First-principles data

Within DFT-r2SCAN, HfNi4Zn in F-43m is found to have a calculated band gap with spin-orbit coupling of 0.00 eV. monoclinic MnTe6Tl2V2 in C2/m, no. 12 was studied in r²SCAN+rVV10, where its calculated band gap with spin-orbit coupling equals 0.00 eV. Within DFT-r2SCAN, tetragonal Fe5Ni2Pt in I4/mmm, no. 139 is found to have a calculated band gap with spin-orbit coupling of 0.00 eV. tetragonal B4BaIr4 in P4_2/n, no. 86 was studied in DFT-r2SCAN, where its calculated band gap with spin-orbit coupling equals 0.00 eV. A chemically disordered alloy of CdGexSi1−xP2 (x = 0.875) in I-42d, no. 122 was studied in DFT-HSE06, where its calculated band gap with spin-orbit coupling equals 1.79 eV. rhombohedral K4ScSe8Y3 in R-3m, no. 166 was studied in DFT-HSE06, where its calculated band gap with spin-orbit coupling equals 2.43 eV. Within r²SCAN+rVV10, monoclinic Cl5ITl in C2/c, no. 15 is found to have a calculated band gap with spin-orbit coupling of 0.00 eV. Within DFT-r2SCAN, monoclinic Ag4In3Sn2 in C2/m, no. 12 is found to have a calculated band gap with spin-orbit coupling of 0.00 eV. Within DFT-r2SCAN, monoclinic Ni7Pt3 in C2/m, no. 12 is found to have a calculated band gap with spin-orbit coupling of 0.00 eV. Within DFT-r2SCAN, cubic EuF6Pu in Fm-3m, no. 225 is found to have a calculated band gap with spin-orbit coupling of 0.00 eV. Within DFT-HSE06, monoclinic BaBiC2O6 in C2/c, no. 15 is found to have a calculated band gap with spin-orbit coupling of 0.00 eV. monoclinic Ba5I3P5 in C2/m, no. 12 was studied in DFT-HSE06, where its calculated band gap with spin-orbit coupling equals 0.00 eV. Within DFT-HSE06, a chemically disordered alloy of Hf(S1−xSex)2 (x = 0.7595) in P-3m1, no. 164 is found to have a calculated band gap with spin-orbit coupling of 1.16 eV, a least direct gap at the points calculated of 2.35 eV, a calculated gap bowing of 0.12 eV and a bowing with spin-orbit coupling of 0.19 eV. Within DFT-r2SCAN, monoclinic Al3Pt2Sr in C2/m, no. 12 is found to have a calculated band gap with spin-orbit coupling of 0.00 eV. Within DFT-HSE06, a chemically disordered alloy of Zn2MoO4(Se0.2Te0.8O3) in P2_1, no. 4 is found to have a calculated band gap with spin-orbit coupling of 4.89 eV and a calculated gap bowing of 0.39 eV. A chemically disordered alloy of SnS1−xSex (x = 0.75) in Pnma, no. 62 was studied in DFT-HSE06, where its calculated band gap with spin-orbit coupling equals 1.05 eV, its calculated least direct gap equals 1.34 eV and its calculated gap bowing equals 0.02 eV. When undoped SnS0.25Se0.75 (alloy, Pnma) is measured, the band gap is 0.94 eV (300 K) and the band gap is 0.99 eV (77 K). Zr3Ir2PtZn3 in P-62m was studied in DFT-r2SCAN, where its calculated band gap with spin-orbit coupling equals 0.00 eV. Within derived from HSE06 and from r²SCAN's bands fitted to HSE06's (with spin-orbit coupling), orthorhombic AlGaN2 in Pmc2_1, no. 26 (temperature: 300, bands: hse06, carriers: holes, doping: 19) is found to have a calculated band gap with spin-orbit coupling of 4.37 eV. tetragonal MgSn3Sr2Zn4 in P-4m2, no. 115 was studied in DFT-r2SCAN, where its calculated band gap with spin-orbit coupling equals 0.00 eV. Within DFT-r2SCAN, hexagonal Au2Ba2PSn in P-6m2, no. 187 is found to have a calculated band gap with spin-orbit coupling of 0.00 eV. tetragonal Au5BiMg in P4/mmm, no. 123 was studied in DFT-r2SCAN, where its calculated band gap with spin-orbit coupling equals 0.00 eV. YIr2P2 in P4/nmm was studied in DFT-r2SCAN, where its calculated band gap with spin-orbit coupling equals 0.00 eV. trigonal GeSb4Te4 in P-3m1, no. 164 was studied in DFT-HSE06, where its calculated band gap with spin-orbit coupling equals 0.17 eV. Within DFT-r2SCAN, orthorhombic PdPt6Sb2 in Immm, no. 71 is found to have a calculated band gap with spin-orbit coupling of 0.00 eV. orthorhombic CaN4NiTa2 in Cmcm, no. 63 was studied in DFT-HSE06, where its calculated band gap with spin-orbit coupling equals 0.00 eV. monoclinic ScTe3 in P2_1/m, no. 11 was studied in DFT-HSE06, where its calculated band gap with spin-orbit coupling equals 0.00 eV. Within DFT-HSE06, a chemically disordered alloy of CuAlxGa1−xTe2 (x = 0.375) in I-42d, no. 122 is found to have a calculated band gap with spin-orbit coupling of 1.45 eV and a calculated gap bowing of 0.41 eV. Within DFT-r2SCAN, La3IrPd in C2/m is found to have a calculated band gap with spin-orbit coupling of 0.00 eV. Within r²SCAN+rVV10, tetragonal BiLa4Sb2 in I-42d, no. 122 is found to have a calculated band gap with spin-orbit coupling of 0.00 eV. tetragonal RuTa5 in P4/mmm, no. 123 was studied in DFT-r2SCAN, where its calculated band gap with spin-orbit coupling equals 0.00 eV. tetragonal Ca2Ni3PtSn4 in P-4m2, no. 115 was studied in DFT-r2SCAN, where its calculated band gap with spin-orbit coupling equals 0.00 eV. Within DFT-r2SCAN, tetragonal AuMgPd2 in P4/mmm, no. 123 is found to have a calculated band gap with spin-orbit coupling of 0.00 eV.